Computed values

Within PBEsol+DMFT, NiSe2 [P-3m1] (+2.4% biaxial strain in the (0001) plane, other dimensions held) is found to have an electronic heat capacity coefficient γ of 3.738 mJ/(mol K²). Experimentally, unstrained NiSe2 (Pa-3) has a Sommerfeld coefficient of 8.49 mJ/(mol K²) (by heat capacity).

Within PBEsol+DMFT, CoPt$_{2}$Rh$_{12}$ intermetallic [I4/m, tetragonal] is found to have an electronic heat capacity coefficient γ of 77.75 mJ/(mol K²).

corundum-type vanadium sesquioxide (V2O3) [R$\bar{3}$c, rhombohedral] (sheared by +3.38% between the [0001] and [11$\bar{2}$0] axes) was studied in PBEsol+DMFT, where its electronic heat capacity coefficient γ equals 77.30 mJ/(mol K²).

the manganese ruthenium phosphide MnRuP$_{4}$ [P2/m, monoclinic] was studied in PBEsol+DMFT, where its electronic heat capacity coefficient γ equals 25.590 mJ/(mol K²).

Within PBEsol+DMFT, Fe$_{6}$CAs$_{2}$ [P$\bar{3}$1m, trigonal] (pressure: 10 GPa) is found to have an electronic heat capacity coefficient γ of 77.031 mJ/(mol K²).

A slab model of the (010) surface of Y$_{3}$FeAg intermetallic (thickness: approx. 8 Å, indexing: ordered cell, substitution: Zn for outermost Ag) was studied in PBEsol+DMFT, where its electronic heat capacity coefficient γ equals 11.795 mJ/(mol K²).

Within PBEsol+DMFT, the calcium nickel iodide Ca$_{2}$NiI [P2$_{1}$/m, monoclinic] is found to have an electronic heat capacity coefficient γ of 2.640 mJ/(mol K²).

RuCo$_{2}$CuAl$_{4}$ intermetallic [R$\bar{3}$m, rhombohedral] was studied in PBEsol+DMFT, where its electronic heat capacity coefficient γ equals 21.272 mJ/(mol K²).

ZrHf$_{4}$Co intermetallic [P4/mmm, tetragonal] (uniaxial strain ∥ [001]: -2.4%) was studied in PBEsol+DMFT, where its electronic heat capacity coefficient γ equals 15.816 mJ/(mol K²).

A (001)-oriented surface of zirconium cobalt silicide ZrCoSi [Pnma, orthorhombic] (10.6 Å thick) was studied in PBEsol+DMFT, where its electronic heat capacity coefficient γ equals 9.327 mJ/(mol K²).

Within PBEsol+DMFT, MgCuSe2 [Cm] is found to have an electronic heat capacity coefficient γ of 5.504 mJ/(mol K²).

PtNi intermetallic [R$\bar{3}$m, rhombohedral] (biaxially strained by +1% in the (11$\bar{2}$0) plane) was studied in PBEsol+DMFT, where its electronic heat capacity coefficient γ equals 25.08 mJ/(mol K²). In the lab, unstrained Pt0.5Ni0.5 (alloy, disordered fcc, Fm-3m) shows a Sommerfeld coefficient of 12.81 mJ/(mol K²) (polycrystal, disordered, low-temperature specific heat).

Within PBEsol+DMFT, Sc$_{2}$Fe$_{2}$CSn$_{2}$ [C2/m, monoclinic] is found to have an electronic heat capacity coefficient γ of 71.89 mJ/(mol K²).

Within PBEsol+DMFT, ScTiAg$_{4}$ intermetallic [P4/mmm, tetragonal] is found to have an electronic heat capacity coefficient γ of 18.918 mJ/(mol K²).

Within PBEsol+DMFT, TaTiSi4 [Amm2] is found to have an electronic heat capacity coefficient γ of 6.774 mJ/(mol K²).

Within PBEsol+DMFT, the yttrium ruthenium germanide YRu$_{2}$Ge$_{2}$ [I4/mmm, tetragonal] is found to have an electronic heat capacity coefficient γ of 5.795 mJ/(mol K²).

the technetium platinum oxide TcPt$_{3}$O$_{6}$ [Cmmm, orthorhombic] (biaxially strained by -1.5% in the (010) plane) was studied in PBEsol+DMFT, where its electronic heat capacity coefficient γ equals 10.26 mJ/(mol K²).

Ta5Cr2 [R-3m] was studied in PBEsol+DMFT, where its electronic heat capacity coefficient γ equals 19.866 mJ/(mol K²).

IrAg$_{2}$Ni intermetallic [I4/mmm, tetragonal] (cell parameters taken from IrCo$_{2}$Ni) was studied in PBEsol+DMFT, where its electronic heat capacity coefficient γ equals 14.424 mJ/(mol K²).

Within PBEsol+DMFT, TaIrCo intermetallic [P6$_{3}$/mmc, hexagonal] is found to have an electronic heat capacity coefficient γ of 6.090 mJ/(mol K²).

Within PBEsol+DMFT, Zr3MoCN3 [Amm2] is found to have an electronic heat capacity coefficient γ of 7.816 mJ/(mol K²).

Fe$_{3}$B (triiron boride) [Pnma, orthorhombic] was studied in PBEsol+DMFT, where its electronic heat capacity coefficient γ equals 44.56 mJ/(mol K²).

the zirconium vanadium nitride ZrV$_{2}$N [Cmmm, orthorhombic] (pressure: 5 GPa) was studied in PBEsol+DMFT, where its electronic heat capacity coefficient γ equals 11.412 mJ/(mol K²).

Within PBEsol+DMFT, the nickel gold telluride NiAuTe [P4/nmm, tetragonal] is found to have an electronic heat capacity coefficient γ of 4.458 mJ/(mol K²).

W6Mo3Cr3C2N10 [Cm] was studied in PBEsol+DMFT, where its electronic heat capacity coefficient γ equals 35.90 mJ/(mol K²).

MoZrSe$_{2}$Te$_{2}$ [P2/m, monoclinic] was studied in PBEsol+DMFT, where its electronic heat capacity coefficient γ equals 15.012 mJ/(mol K²).

B11 TiAg [P4/nmm] (-1.6% uniaxial strain along [110]) was studied in PBEsol+DMFT, where its electronic heat capacity coefficient γ equals 1.978 mJ/(mol K²).

The (001) surface of NbNi2 [I4/mmm] (7.8 Å film) was studied in PBEsol+DMFT, where its electronic heat capacity coefficient γ equals 10.362 mJ/(mol K²).

Within PBEsol+DMFT, corundum-type titanium(III) oxide (Ti2O3) [R$\bar{3}$c, rhombohedral] (uniaxial strain ∥ [1$\bar{1}$00]: -1.5%) is found to have an electronic heat capacity coefficient γ of 8.615 mJ/(mol K²).

Within PBEsol+DMFT, a (110)-oriented surface of Ti$_{3}$RhZn$_{2}$ intermetallic [P4mm, tetragonal] (4.4 Å thick) is found to have an electronic heat capacity coefficient γ of 17.766 mJ/(mol K²).

Within PBEsol+DMFT, MoP$_{2}$ (molybdenum diphosphide) [C2/m, monoclinic] is found to have an electronic heat capacity coefficient γ of 1.785 mJ/(mol K²).

Mn$_{3}$Co$_{7}$ intermetallic [P4/mmm, tetragonal] was studied in PBEsol+DMFT (remark: not the ground state), where its electronic heat capacity coefficient γ equals 103.0 mJ/(mol K²).